Computed values

Q: What does PBEsol give for a (100)-oriented Ga2BAs3 surface in I-4m2 (7.5 Å film)?
A: The specific surface energy is 0.73 J/m^2.

Q: What does r2SCAN+U give for ZnInMoF6 in P312 (at 300 K)?
A: The cubic anharmonicity of the forces at classical thermal amplitudes as a percentage of the harmonic term is 23, the percentage contribution of four-phonon processes to the scattering of heat-carrying phonons is 32 and the percentage of κ_lat carried by phonon coherences is 29.

Q: What does r2SCAN give for IrZr2 in Pnma?
A: The minimum zirconium–iridium bond distance d_min is 2.65 angstrom.

Task: estimate the r2SCAN result for Ga2InTi5 in I4/mcm.
Answer: ρλ along the worst axis 32.5 ×10⁻¹⁶ Ω m²

Q: What does r2SCAN give for Nb3Ba4O10 in I4/mmm (remark: metallic, and in good metals electrons carry most of the heat)?
A: The electronic thermal conductivity from the Wiedemann–Franz law at 300 K is 36 W/m-K, the bulk modulus divided by modulus of rigidity is 2.02, the longitudinal wave speed cL is 6.14 km s⁻¹, the shear sound velocity is 3.35 km s⁻¹, the average speed of sound is 3.74 km s⁻¹, the Debye temperature θD is 454 K and the minimum lattice thermal conductivity is 1.2 W/m-K.

Task: estimate the r2SCAN result for Sr3P3O10Cl in Pnma.
Answer: cell volume per atom 14.7 Å3/atom
When it is measured, the volume is 14.64 Å³/atom (diffraction).

Q: What does HSE06 give for ZnTe in P6_422 (+6.75% shear strain between [0001] and [1-100])?
A: The calculated Eg^dir is 1.236 eV, the E_strained − E_unstrained is 11.19 meV/atom and the σ_shear is 2.021 GPa.
Experimentally, unstrained ZnTe (F-43m) has a band gap of 2.26 eV.

Q: What does r2SCAN give for Hf2CrIn in P4/mmm?
A: The net magnetization is 0.00 μB per atom.

Task: estimate the r2SCAN+rVV10 result for sillenite Bi12GeO20 (100) covered by cubic RbCaF3 (100).
Answer: minimum distance across the interface d_min 2.28 angstrom

Q: What does r2SCAN give for Nb3Ru4Cu in I4/mmm?
A: The ΔEf is -0.28 eV/atom.

Q: What does r2SCAN give for Zr3Si2 on Si(001), with segregated Bi?
A: The interface energy per unit area is 1.11 J/m^2.

Task: estimate the r2SCAN+U result for NpNaK2O4 in P2/m.
Answer: ΔEf -2.49 eV/atom